(100)-oriented Cu3Ti-type Cu3Sn surface, Cu3Sn-terminated, with Cu3Sn beneath by DFT (r2SCAN) -> work function φ 4.7 eV
BiCl4Cu (space group I4_1/a, tetragonal) by DFT (r2SCAN) -> formation energy -0.9 eV per atom
K2TiHF7 (space group P21/m) by DFT (r2SCAN) -> mean atoms-in-molecules (AIM) basin volume for K 19.0 Å^3, mean atoms-in-molecules (AIM) basin volume for Ti 6.4 Å^3, mean atoms-in-molecules (AIM) basin volume for H 1.0 Å^3, mean atoms-in-molecules (AIM) basin volume for F 16.1 Å^3
SmSI(0001) (R-3m) covered by BaAg5(0001) (P6/mmm) by r2SCAN+rVV10 (remark: this method failed a lab check: work of separation) -> separation work 0.36 J m-2
Na2Mg(SeO4)2·2H2O (space group P-1) by DFT (r2SCAN) -> effective hole mass 15° away from the [10−1] direction 4.0 m_0, hole effective mass at 19° from the b axis 9.1 m_0, effective hole mass 4° away from the [111] direction 13 m_0
double perovskite NiO6RuY2 by r2SCAN+U -> avg. on-site spring constant k of Y 203 N/m, avg. on-site spring constant k of Ni 204 N/m, avg. on-site spring constant k of Ru 508 N/m, avg. on-site spring constant k of O 189 N/m
Ba6RhAs2I3 (space group C2/m) by r2SCAN+rVV10 -> distance to the convex hull 0.0 meV per atom, cohesive energy 3.97 eV per atom, ρ_calc 5.08 g/cm³, formation energy with SOC -1.491 eV per atom
MgRuSn (space group Imma, orthorhombic) by DFT (r2SCAN) -> mean atoms-in-molecules (AIM) basin volume for Mg 6.8 Å^3, mean atoms-in-molecules (AIM) basin volume for Ru 26.7 Å^3, mean atoms-in-molecules (AIM) basin volume for Sn 26.9 Å^3
KHTeO3 (space group P-1) by DFT (r2SCAN) -> 3p orbital population per K atom (occupied states) 6.0, barycentre of the filled part of the K 3p band referenced to the valence band edge E_v -11.80 eV, 1s orbital population per H atom (occupied states) 0.3, barycentre of the filled part of the H 1s band referenced to the valence band edge E_v -6.20 eV, 5s orbital population per Te atom (occupied states) 1.3, barycentre of the filled part of the Te 5s band referenced to the valence band edge E_v -8.18 eV
layered CoLiO2 by PBE0 -> orientation-averaged shear modulus G 104 GPa, effective isotropic Young modulus Y 259 GPa, ν_iso 0.243, elastic stiffness coefficient c11 421 GPa, elastic stiffness coefficient c12 108 GPa, elastic stiffness coefficient c13 64.6 GPa [expt.: shear modulus = 80 GPa (pulse-echo ultrasound), Young's modulus = 198 GPa (pulse-echo ultrasound), Poisson's ratio = 0.24 (pulse-echo ultrasound)]
(210)-oriented orthorhombic Gd2O5Ti surface, against: GaAs by HSE06, as a correction to r2SCAN -> surface IP_HSE06 7.19 eV, surface EA (HSE06) 1.97 eV
Al3AuNb3 (space group Cmcm, orthorhombic) by DFT (r2SCAN) -> formation energy -0.3 eV per atom